Simulation summary

We ran DFT (r2SCAN) on ordered Hf$_{0.75}$Zr$_{0.25}$Zn$_2$ [#156] (remark: metallic, and in good metals electrons carry most of the heat) and found that its bulk-to-shear modulus ratio is 1.61, its speed of sound (longitudinal) is 4.73 km/s, its transverse acoustic velocity is 2.76 km/s, its average sound velocity is 3.06 km/s, its T$_{Debye}$ is 360 K and its minimal lattice thermal conductivity (k$_{min}$) is 0.89 W m⁻¹ K⁻¹.
When La$_2$(C$_3$H$_2$O$_6$)$_3$·6H$_2$O [#155] is calculated with r²SCAN+rVV10, the bulk-to-shear modulus ratio is 3.03, the speed of sound (longitudinal) is 4.89 km/s, the transverse acoustic velocity is 2.34 km/s, the average sound velocity is 2.63 km/s, the T$_{Debye}$ is 354 K and the minimal lattice thermal conductivity (k$_{min}$) is 1.1 W m⁻¹ K⁻¹.
When La$_4$Al [#87] is calculated with DFT (r2SCAN) (remark: metallic, and in good metals electrons carry most of the heat), the bulk-to-shear modulus ratio is 1.80, the speed of sound (longitudinal) is 3.21 km/s, the transverse acoustic velocity is 1.81 km/s, the average sound velocity is 2.01 km/s, the T$_{Debye}$ is 189 K and the minimal lattice thermal conductivity (k$_{min}$) is 0.38 W m⁻¹ K⁻¹.
We ran r²SCAN+rVV10 on CdTe [P63/m] and found that its bulk-to-shear modulus ratio is 4.61, its speed of sound (longitudinal) is 2.87 km/s, its transverse acoustic velocity is 1.18 km/s, its average sound velocity is 1.33 km/s, its T$_{Debye}$ is 114 K and its minimal lattice thermal conductivity (k$_{min}$) is 0.24 W m⁻¹ K⁻¹. In experiments on CdTe (F-43m), the Debye temperature is 160 K (calorimetric, limit T to 0 K). In experiments on CdTe (zincblende, F-43m), the longitudinal speed of sound is 3.4 km/s (300 K) and the transverse speed of sound is 1.7 km/s (300 K).
We ran DFT (r2SCAN) on Cs2LiCo(CN)6 [Fm-3m] and found that its bulk-to-shear modulus ratio is 3.40, its speed of sound (longitudinal) is 3.75 km/s, its transverse acoustic velocity is 1.72 km/s, its average sound velocity is 1.94 km/s, its T$_{Debye}$ is 221 K and its minimal lattice thermal conductivity (k$_{min}$) is 0.58 W m⁻¹ K⁻¹.
We ran DFT (r2SCAN) on Tl$_2$ReF$_6$ [#164] and found that its bulk-to-shear modulus ratio is 3.00, its speed of sound (longitudinal) is 2.50 km/s, its transverse acoustic velocity is 1.20 km/s, its average sound velocity is 1.35 km/s, its T$_{Debye}$ is 157 K and its minimal lattice thermal conductivity (k$_{min}$) is 0.42 W m⁻¹ K⁻¹.
When MgPd5As [P4/mmm] is calculated with DFT (r2SCAN) (remark: metallic, and in good metals electrons carry most of the heat), the bulk-to-shear modulus ratio is 2.57, the speed of sound (longitudinal) is 4.88 km/s, the transverse acoustic velocity is 2.47 km/s, the average sound velocity is 2.77 km/s, the T$_{Debye}$ is 329 K and the minimal lattice thermal conductivity (k$_{min}$) is 0.87 W m⁻¹ K⁻¹.
We ran DFT (r2SCAN) on MgMn$_4$GaC$_2$ [#187] (remark: metallic, and in good metals electrons carry most of the heat) and found that its bulk-to-shear modulus ratio is 1.45, its speed of sound (longitudinal) is 6.50 km/s, its transverse acoustic velocity is 3.89 km/s, its average sound velocity is 4.31 km/s, its T$_{Debye}$ is 559 K and its minimal lattice thermal conductivity (k$_{min}$) is 1.5 W m⁻¹ K⁻¹.
We ran r²SCAN+U on VSe$_2$O$_6$ [#103] and found that its bulk-to-shear modulus ratio is 1.40, its speed of sound (longitudinal) is 4.31 km/s, its transverse acoustic velocity is 2.61 km/s, its average sound velocity is 2.88 km/s, its T$_{Debye}$ is 358 K and its minimal lattice thermal conductivity (k$_{min}$) is 0.92 W m⁻¹ K⁻¹.
We ran r²SCAN+rVV10 on C20H12FeN8Pd [P-1] and found that its bulk-to-shear modulus ratio is 1.97, its speed of sound (longitudinal) is 4.66 km/s, its transverse acoustic velocity is 2.56 km/s, its average sound velocity is 2.86 km/s, its T$_{Debye}$ is 385 K and its minimal lattice thermal conductivity (k$_{min}$) is 1.1 W m⁻¹ K⁻¹.
We ran DFT (r2SCAN) on Ba$_3$PdZn [#11] and found that its bulk-to-shear modulus ratio is 2.54, its speed of sound (longitudinal) is 2.21 km/s, its transverse acoustic velocity is 1.12 km/s, its average sound velocity is 1.26 km/s, its T$_{Debye}$ is 112 K and its minimal lattice thermal conductivity (k$_{min}$) is 0.22 W m⁻¹ K⁻¹.
When CaAgBi [#186] is calculated with r²SCAN+rVV10, the bulk-to-shear modulus ratio is 1.86, the speed of sound (longitudinal) is 3.45 km/s, the transverse acoustic velocity is 1.93 km/s, the average sound velocity is 2.15 km/s, the T$_{Debye}$ is 216 K and the minimal lattice thermal conductivity (k$_{min}$) is 0.46 W m⁻¹ K⁻¹. Experiment gives it a Debye temperature of 185 K (single crystal, calorimetric, low-temperature Cp/T fit with T^3 and T^5 terms).